Simulation summary

HSE06 predicts that K2AmTe3O12 (space group R-3m, no. 166) has a calculated bandgap energy of 3.23 eV.
r2SCAN gives the Li-La-Mg compound LiLaMg2 (space group Fm-3m, no. 225) a calculated bandgap energy of 0.00 eV.
HSE06 gives SrCuInSe3 (space group P21/m) a calculated bandgap energy of 1.16 eV.
r²SCANh gives Zn3SSeTe (space group Cm, no. 8) ([001], [010] shear strain component = +2.25%) a calculated bandgap energy of 2.20 eV.
DD-r²SCANH with spin-orbit coupling predicts that Cu2CdSiTeSe3 (space group Cm) has a calculated bandgap energy of 1.27 eV.
HSE06 gives the americium niobium oxide AmNbO4 (space group P2/c, no. 13) a calculated bandgap energy of 3.36 eV.
Experiment gives Sr5Ta4O15 (P-3m1) a band gap of 4.51 eV (powder, optical absorption). HSE06 gives the strontium tantalum oxide Sr5Ta4O15 (space group P-3m1, no. 164) a calculated bandgap energy of 4.48 eV.
HSE06 predicts that the niobium rhodium silicide NbRhSi (space group F-43m, no. 216) has a calculated bandgap energy of 1.17 eV.
HSE06 predicts that the yttrium titanium nitride YTi2N3 (space group P-3m1, no. 164) has a calculated bandgap energy of 0.00 eV.
PBEsol gives the Ta-Mo compound TaMo3 (space group Cmcm, no. 63) a calculated bandgap energy of 0.00 eV.
r²SCAN+U gives K3FeTe2O9 (space group P-3m1, no. 164) a calculated bandgap energy of 0.00 eV.
HSE03 gives InAl2BN4 (space group P-42m, no. 111) a calculated bandgap energy of 3.09 eV.
BLYP predicts that Mo6AlSi (space group P4/mmm) has a calculated bandgap energy of 0.00 eV.
r2SCAN predicts that the Nb-V-Ru compound NbV2Ru3 (space group Pmma, no. 51) has a calculated bandgap energy of 0.00 eV.
B3LYP gives the magnesium carbide Mg2C (space group Fm-3m, no. 225) (+0.75% (110) biaxial strain) a calculated bandgap energy of 2.09 eV.
HSE06 predicts that Cu2SiTe3 (space group Cc) has a calculated bandgap energy of 0.87 eV.
In the lab, unstrained LiNbO3 (R3c) shows a band gap of 4.0 eV (approximate value). DD-RSH-CAM gives ilmenite LiNbO3 (+0.5% (0001) biaxial strain) a calculated bandgap energy of 6.89 eV.
r²SCAN+U predicts that CuMn2Ti3(PO4)6 (space group P1) has a calculated bandgap energy of 1.00 eV.
r2SCAN gives the cesium rhodium molybdenum oxide CsRhMo2O8 (space group P-3m1, no. 164) a calculated bandgap energy of 2.08 eV.
HSE06 gives the lithium aluminum sulfide LiAlS2 (space group Pna21, no. 33) a calculated bandgap energy of 5.32 eV.
rVV10 predicts that monticellite (CaMgSiO4) (space group Pnma) has a calculated bandgap energy of 4.42 eV.
HSE06 predicts that the potassium silver nickel bromide K2AgNiBr6 (space group I4/m, no. 87) has a calculated bandgap energy of 0.15 eV.
r2SCAN predicts that CaScO(BO3) (space group Pnma, no. 62) has a calculated bandgap energy of 4.83 eV.
HSE06 predicts that the palladium platinum antimonide PdPt2Sb2 (space group R-3m, no. 166) has a calculated bandgap energy of 0.00 eV.